Simulation summary

SiN2 (Pa-3); HSE06; calculated band gap: 6.76 eV
Zn2SnGeO6 (R3); HSE06@PBE; calculated band gap: 3.31 eV
Ag2CdSnS4 (I-42m); B1WC; calculated band gap: 1.20 eV
Ti4CoCu8Al3 (P4/mmm), -1.6% (001) biaxial strain; HSE06; calculated band gap: 0.00 eV
defect chalcopyrite ZnGa2Te4; HSE06+D3; calculated band gap: 1.65 eV; vs measured: band gap 1.35 eV (defect chalcopyrite, 298 K, structure assignment uncertain)
ilmenite NaBiO3 (R-3); B3LYP; calculated band gap: 2.80 eV; vs measured: band gap 2.53 eV
BiInSe (Pnma); HSE06; calculated band gap: 1.03 eV
CrCmOTe2 (C2/m); HSE06; calculated band gap: 0.00 eV
K2Sc2TeS6 (C2/m); HSE06; calculated band gap: 2.93 eV
RbTlIn2I6 (R3); r2SCAN+rVV10; calculated band gap: 0.71 eV
Hf3Zr5Al4 (Cm); HISS; calculated band gap: 0.00 eV
C4H12Br4FeAs (F-43m), sheared by +3% between the [001] and [110] axes; revPBE0 (remark: doubtful: the step to a band edge, which was taken from another method's bands, may not hold here); calculated band gap: 3.97 eV
SrRuF6 (P-1); HSE06; calculated band gap: 2.57 eV
Li2YSbSe4 (P2/m); r2SCAN0; calculated band gap: 2.44 eV
Sr4ZnIr3O12 (P-1); r²SCAN; calculated band gap: 0.00 eV
HfZr2Pd4As4 (Pm); PBEsol; calculated band gap: 0.00 eV
CdHgZn4Te6 (P3m1); LAK; calculated band gap: 0.92 eV
Li3Ca2Ni3N3 (P2/m); r²SCAN; calculated band gap: 0.00 eV
Cs2Sb (Pnma); B3LYP; calculated band gap: 0.91 eV
CdWS4 (I41/a); HSE06; calculated band gap: 1.10 eV
CdH2SCl2 (Cmc21); HSE06; calculated band gap: 4.73 eV
BaGe2F6 (Immm); HSE06; calculated band gap: 4.57 eV
SnSH2 (Cm), using the GeSH2 cell parameters; HSE06; calculated band gap: 2.64 eV
Sc6PdIn5 (Cmmm); r²SCAN; calculated band gap: 0.00 eV
CsZn2Br5 (P21/m); r2SCAN+rVV10; calculated band gap: 3.79 eV
La2BiCuSe5 (Cmc21); r2SCAN+rVV10; calculated band gap: 0.72 eV
GdBiFe2O6 (Pmc21); r²SCAN; calculated band gap: 1.79 eV; vs measured: GdBiFe2O6 (alloy, Pnma): band gap 1.8 eV (UV-vis absorption)
Ag3As (Pm-3m); HSE06; calculated band gap: 0.00 eV
MoTe0.733Se1.267 (P63/mmc), random substitutional alloy; HSE06; calculated band gap: 1.33 eV
PbMoSe4 (I41/a); HSE06; calculated band gap: 0.69 eV
SrCd2O3 (Immm); HSE06; calculated band gap: 1.99 eV
Sn2Ta2S5Se3 (P3m1), at a pressure of 3 GPa; LDA; calculated band gap: 0.00 eV